Zr3In (P63/mmc) by r²SCAN+D3(BJ)-ATM -> volume 22.2 Å³/atom; vs experiment: Zr3In (Pm-3m): volume = 22.18 Å³/atom (diffraction)
Ce5ON4 (Immm) by r2SCAN -> volume 16.4 Å³/atom
Ni2GaP (P21/c, no. 14) by MACE-MPA-0 (machine-learned potential) -> volume 12.8 Å³/atom
TiCoRuAl (F-43m) by r2SCAN -> volume 12.9 Å³/atom
1T-tantalum(IV) selenide, -1.6% uniaxial strain along [11-20] by BEEF-vdW -> volume 23.4 Å³/atom; vs experiment: unstrained TaSe2 (P63/mmc): volume = 21.75 Å³/atom (diffraction)
Y4MgRh (F-43m) by r2SCAN -> volume 27.3 Å³/atom
ErCo2Ge2 (I4/mmm) by r2SCAN -> volume 15.5 Å³/atom
LaCu2Sb2 (P4/nmm, no. 129) by r²SCAN+rVV10 -> volume 21.6 Å³/atom
Hf4CO (P-3m1, no. 164) by r²SCAN+rVV10 -> volume 15.7 Å³/atom
Zr2TiCo2Si3 (Cmc21, no. 36) by PBEsol -> volume 14.5 Å³/atom
BaNdSn2S6 (Pmc21, no. 26) by r2SCAN -> volume 24.4 Å³/atom; vs experiment: volume = 23.46 Å³/atom (153 K, diffraction)
ordered In0.2Ga0.4Al0.4 (P4/mbm, no. 127) by r2SCAN -> volume 19.0 Å³/atom
AlB2-type NbB2 (P6/mmm) by r2SCAN -> volume 9.2 Å³/atom
Ti12Sn3O30(NO2) (C2, no. 5) by r²SCANh -> volume 10.6 Å³/atom
RbGdHf2O6 (Cmc21, no. 36) by r2SCAN -> volume 13.8 Å³/atom
calcium metagermanate (P-1, no. 2) by r2SCAN -> volume 13.5 Å³/atom; vs experiment: volume = 14.31 Å³/atom (diffraction)
Sc2SiS (R-3m, no. 166) by r2SCAN -> volume 19.2 Å³/atom
NiNbON (P4/nmm, no. 129) by r2SCAN -> volume 9.4 Å³/atom
Ba2Au3In6 (P-62m) by r2SCAN -> volume 27.3 Å³/atom
calcium tetrafluoroberyllate (I41/a, no. 88) by HSE06 -> volume 11.0 Å³/atom
ordered W0.5Mo0.5S2 (P-6m2, no. 187), P-6m2 order with 50% unlike pairs by GFN1-xTB (tight binding) (remark: doubtful: it relaxed to a cell whose proportions differ from the given one's by over 8%) -> volume 17.3 Å³/atom
ScIr3Si7 (R-3c) by r2SCAN -> volume 14.8 Å³/atom; vs experiment: volume = 14.70 Å³/atom (diffraction)
LaPd2Ag (R-3m, no. 166) by r2SCAN -> volume 21.4 Å³/atom
GaAl4InP3Sb3 (Pm, no. 6) by PET-MAD-S 1.6 (machine-learned potential) -> volume 25.4 Å³/atom
Mg4Sn3S7 (Imm2) by PET-OMAD-S (machine-learned potential) -> volume 20.3 Å³/atom
SrCaIn2Sn8 (C2/m, no. 12) by HISS -> volume 28.7 Å³/atom
CaRhNiSi2 (I-4m2) by LDA -> volume 15.2 Å³/atom
Na3Ag3Bi2 (R-3m, no. 166) by mBEEF -> volume 26.2 Å³/atom
Ru2Te (P63/mmc, no. 194) by SevenNet-l3i5 (machine-learned potential) -> volume 18.5 Å³/atom
RbPuGeSe4 (P-1, no. 2) by r²SCAN+rVV10 -> volume 29.7 Å³/atom
La2Os2Ge2C (C2/m) by r2SCAN -> volume 19.8 Å³/atom
HfZr2TiN2 (Amm2) by PBEsol -> volume 14.6 Å³/atom